DFT results

## γ′-Fe4N in Pm-3m
rev-vdW-DF2 results
formation energy: -0.08 eV per atom
experiment: formation enthalpy -11.09 kJ/mol (298 K)

## YIrCuSi2 in I-4m2
r2SCAN meta-GGA results
formation energy: -0.83 eV per atom

## WMoRh2 in #139
r2SCAN meta-GGA results
formation energy: -0.17 eV per atom

## Ba3In2Al2 in #12
r2SCAN meta-GGA results
formation energy: -0.41 eV per atom

## CrRuRh2 in #25
r2SCAN meta-GGA results
formation energy: -0.09 eV per atom

## Ba2Rh2Zn in R-3m
r2SCAN meta-GGA results
formation energy: -0.34 eV per atom

## Sn4PSe3 in #139
r2SCAN+rVV10 results
formation energy: -0.30 eV per atom

## α-KHF2 in #140
vdW-DF2 results
formation energy: -2.39 eV per atom
experiment: formation enthalpy -927.8 kJ/mol (298.15 K, evaluated thermochemical table)

## ZrNbC2 in #166
r2SCAN meta-GGA results
formation energy: -0.84 eV per atom

## Na2Ti3O7 in #11
B3LYP results
formation energy: -3.06 eV per atom
experiment: formation enthalpy -3489.5 kJ/mol (298 K)

## Ba2BiI in #166
SCAN+rVV10 results
formation energy: -1.61 eV per atom

## Pb4SSe2Te in #160, ordered, space group R3m, 10% unlike pairs
HSE06 hybrid DFT results
formation energy: -0.55 eV per atom

## TlGaO2 in #46
DFT (PBEsol) results
formation energy: -1.43 eV per atom

## NaSc2UO6 in R3
r2SCAN+U results
formation energy: -3.45 eV per atom

## SrCa3Zn8 in #156
r2SCAN meta-GGA results
formation energy: -0.26 eV per atom

## La2Ag3Cu in Cm
PET-OMat-S (machine-learned potential) results
formation energy: -0.28 eV per atom

## Cs2TcI4Br2 in C2/m
r2SCAN+rVV10 results
formation energy: -1.08 eV per atom

## LiSrBO3 in P21/c
BLYP results
formation energy: -2.81 eV per atom

## HfRh2Fe in #123
MACE-MPA-0 (machine-learned potential) results
remark: not the ground state
formation energy: -0.58 eV per atom

## ZnTiNb2O8 in #15
HSE06 hybrid DFT results
formation energy: -2.67 eV per atom

## KCaRuCl6 in P-31c
r2SCAN+rVV10 results
formation energy: -1.78 eV per atom

## SrMgAg2 in #194
r2SCAN meta-GGA results
formation energy: -0.23 eV per atom

## MgTaPtAu in #99, periodic 1/1 multilayer
HSE06 hybrid DFT results
remark: doubtful: it includes the strain energy of another functional's geometry
formation energy: -0.54 eV per atom

## TiWNbC3 in #156
WC results
formation energy: -0.56 eV per atom

## InTi2RuO5 in #11
r2SCAN+U results
formation energy: -2.48 eV per atom

## TiIrNi2Ge2 in #99
PET-OMat-S (machine-learned potential) results
formation energy: -0.37 eV per atom

## ZrSe2 in #166
SevenNet-l3i5 (machine-learned potential) results
remark: doubtful: it includes the strain energy of another functional's geometry
formation energy: -1.32 eV per atom

## BaRhF6 in #148
r2SCAN meta-GGA results
formation energy: -2.69 eV per atom

## Zn3AsCl2Br in #6
MACE-MPA-0 (machine-learned potential) results
formation energy: -0.82 eV per atom

## V6Cr2Ga in #12
r2SCAN meta-GGA results
formation energy: -0.03 eV per atom

## Hf3N in P6322
r2SCAN meta-GGA results
formation energy: -1.05 eV per atom

## NiMnS2 in P-1
r2SCAN+rVV10 results
formation energy: -0.61 eV per atom